r2SCAN run on hexagonal Ca2In [P63/mmc] finished: plasma frequency = 2.94 eV, r.m.s. Fermi speed = 2.98 ×10⁵ m/s, interconnect figure of merit ρλ = 18.3 ×10⁻¹⁶ Ω m², lowest Drude plasma frequency = 2.38 eV, largest intraband plasma frequency = 3.83 eV, resistivity × MFP along the best axis = 11.1 ×10⁻¹⁶ Ω m²
r2SCAN run on C14 TmOs2 finished: unscreened Drude ħω_p = 4.07 eV, smallest eigenvalue of the unscreened plasma frequency tensor = 3.49 eV, lowest plasmon energy ħω_pl = 16.10 eV, plasmonic FOM (−Re ε/Im ε) at 633 nm = 0.06, solar absorptance of an opaque sample = 37 %, visible transmittance T_vis at a film thickness of 10 nm = 15 %
HSE06 run on cubic Er3InC [Pm-3m], keeping the Er3InO lattice finished: density of states within about 0.2 eV of the Fermi energy = 0.076 states/eV per atom, spin polarization near the Fermi level = 3.99 %, largest atomic spin magnetic moment = 2.982 Bohr magnetons
SevenNet-0 (machine-learned potential) run on monoclinic Ta6ZnGa2Al3 [C2] finished: Θ_D (elastic) = 225.7 K
r2SCAN+rVV10 run on hexagonal La3ZnAlSe7 [P63] finished: bulk elastic modulus = 54 GPa
r2SCAN run on Pd3PtSn [Pnma], 119Sn Mössbauer spectrum finished: Sn Mössbauer shift δ (w.r.t. CaSnO3 or SnO2) = 1.48 mm/s, quadrupole splitting (QS) at the Sn site = -0.15 mm/s, main component V_zz of the EFG tensor at Sn = 1.62 ×10²¹ V/m², asymmetry parameter η of the Sn EFG tensor = 0.79
r2SCAN run on tetragonal DyMgSn [I4/mmm] finished: r.m.s. amplitude of thermal vibration of Dy along the c-axis at T = 298 K = 0.082 Å, root-mean-square displacement of dysprosium perpendicular to the c axis at 298 K = 0.084 Å, r.m.s. amplitude of thermal vibration of Mg along the c-axis at T = 298 K = 0.097 Å, root-mean-square displacement of magnesium perpendicular to the c axis at 298 K = 0.103 Å, r.m.s. amplitude of thermal vibration of Sn along the c-axis at T = 298 K = 0.086 Å, root-mean-square displacement of tin perpendicular to the c axis at 298 K = 0.082 Å
r2SCAN run on rhombohedral Na3Ag3Sb2 [R-3m] finished: lowest ω_opt(Γ) (< 0 if imaginary) = 42.52 1/cm
PBEsol run on brannerite-type ZnV2O6, under biaxial strain of -1.5% in the (010) plane finished: atomic volume = 11 Å³ per atom; vs expt.: unstrained ZnV2O6 (C2): volume = 11.07 Å³/atom (diffraction)
r2SCAN with HSE06 band edges run on MgSnP2 [I-42d], interstitial P (remark: further charges may be stable) finished: zero-phonon line (ZPL) for hole capture at q = -1 = 1.34 eV, lattice reorganization energy λ (h⁺ capture, initial q = -1) = 0.26 eV, average vibrational quantum for hole capture by a center of charge -1 = 39 meV, lower bound to the Huang-Rhys S factor for hole capture at a centre in charge state -1 = 6.6, crossing-point barrier for nonradiative multiphonon hole capture by the center in charge state -1 = 1.14 eV, luminescence peak if a centre of charge -1 captures a hole radiatively = 1.09 eV
r2SCAN+rVV10 shifted to the HSE06 gap run on Cs2LiBiBr6 [Fm-3m] finished: photon energy at which the direct absorption coefficient reaches 10 μm⁻¹ = 4.16 eV, direct optical absorption coefficient α at λ = 589 nm = 0.00 per μm, theoretical maximum power conversion efficiency of a 0.5 μm thick solar cell from direct absorption = 0.0 %
PBE0 run on cubic CaTiO3 [Pm-3m] finished: theoretical band gap E_g = 4.2 eV; vs expt.: CaTiO3 (orthorhombic perovskite, Pnma): band gap = 3.5 eV
Meep, on r2SCAN+rVV10 with the gap of HSE06 run on Li2BeSnTe4 [I-4] finished: extinction ratio of the wire-grid polariser at a wavelength of 248 nm = 65.1 dB, wire grid polarizer transmission (248 nm) = 41 %
r2SCAN run on PtAu2Sn2Ge2 [C2/m] finished: density of states at the Fermi energy including spin-orbit interaction = 0.32 per eV per atom
r2SCAN run on tetragonal CrPdPt2 [P4/mmm] finished: average Bader charge of Cr = 1.15 e, average Bader charge of Pd = -0.13 e, average Bader charge of Pt = -0.51 e
SevenNet-l3i5 (machine-learned potential) run on hexagonal Hf4N2AsTe [P-6m2] finished: lowest ω_opt(Γ) (< 0 if imaginary) = 43.05 1/cm
r2SCAN run on monoclinic Y2Mg3Au2 [C2/m] finished: unscreened Drude ħω_p = 4.03 eV, smallest eigenvalue of the unscreened plasma frequency tensor = 2.39 eV, lowest plasmon energy ħω_pl = 11.98 eV, plasmonic FOM (−Re ε/Im ε) at 633 nm = 0.63, solar absorptance of an opaque sample = 35 %, visible transmittance T_vis at a film thickness of 10 nm = 33 %
vdW-DF2 run on monoclinic Cs2TaF2Br4 [C2/m], neutral interstitial Ta, 36-atom host supercell, chemical potentials taken from the elemental phases (remark: doubtful: it includes the strain energy of another functional's geometry) finished: energy of formation = 2.7 eV
r2SCAN run on monoclinic Sr2Hf3O8 [C2/m], T/K = 600 finished: frequency at which the normalised accumulated lattice thermal conductivity for 100 nm crystallites reaches 50% = 58 1/cm, frequency at which the normalised accumulated lattice thermal conductivity for 100 nm crystallites reaches 90% = 191 1/cm
HSE06 run on hexagonal Zr3ReAl3Si2 [P-62m] finished: theoretical band gap E_g = 0.0 eV
r2SCAN run on monoclinic Pb4(BO3)2(SO4) [P21/c] finished: electron effective mass m_e* at 4° from the (001) normal = 0.52 m_0, electron m* at 4° relative to the a axis = 0.74 m_0, effective mass of electrons along the crystallographic b axis = 2.1 m_0
r2SCAN run on monoclinic Li3Ca2USe6 [C2/m] finished: net magnetization = 0.0 μB/atom
HSE06 run on orthorhombic ErFeO3, lattice parameters and atomic positions from r2SCAN+D3 (remark: on the structure from r²SCAN+D3, of the electrons alone, at long wavelengths) finished: optical index n = 2.23, n_max − n_min = 0.0574
HSE06 run on tetragonal Ga2SiS [I-42d], Si-site vacancy (remark: further charges may be stable) finished: (2+/0) defect level above the top of the valence band = 0.39 eV, (2+/0) defect level below the bottom of the conduction band = 1.73 eV, (0/2-) defect level above the top of the valence band = 1.11 eV, (0/2-) defect level below the bottom of the conduction band = 1.00 eV
SevenNet-l3i5 (machine-learned potential) run on Rh8Cu [I4/mmm] finished: single-crystal elastic constant C44 = 141.5 GPa, ν_H = 0.326, polycrystalline longitudinal elastic wave velocity v_l = 5.640 km/s, transverse wave speed c_T in a polycrystalline solid = 2.866 km/s, Θ_D (elastic) = 396.5 K
HSE06 run on Ba2NbMoO6 [R-3m] finished: theoretical band gap E_g = 1.1 eV
r2SCAN + spin-orbit coupling run on monoclinic Li2SeO4·H2O [P21] finished: E_g (r2SCAN+SOC) = 5.10 eV
HSE06 run on orthorhombic CaCl2·2H2O [Pbcn] finished: theoretical electronic band gap of a single layer = 7.17 eV
r2SCAN run on η-Ti3NiAl2N finished: real part of the relative permittivity at 633 nm = -0.84, optical dielectric constant (imaginary part, 633 nm) = 17
r2SCAN shifted to the HSE06 gap run on monoclinic Al2O3 [C2/c] finished: static index of refraction (electronic only) = 1.58, high-frequency dielectric constant = 2.49, index of refraction at 589 nm = 1.59, static electronic birefringence = 0.026, birefringence at a wavelength of 589 nm = 0.026, Abbe coefficient = 76; vs expt.: Al2O3 (phase not stated): size of the birefringence = 0.008; Al2O3 (sapphire, R-3c): refractive index = 1.762 (mean index), electronic permittivity = 3.071 (single crystal, extrapolated from visible refractive index, refractive index dispersion)
r2SCAN run on cubic Laves phase HfFe2 finished: enthalpy of formation = -0.3 eV atom⁻¹
PET-OMAD-S (machine-learned potential) run on LaScP [I4/mmm] (remark: without LO-TO splitting) finished: maximum zone-center phonon frequency (no LO-TO splitting) = 326 1/cm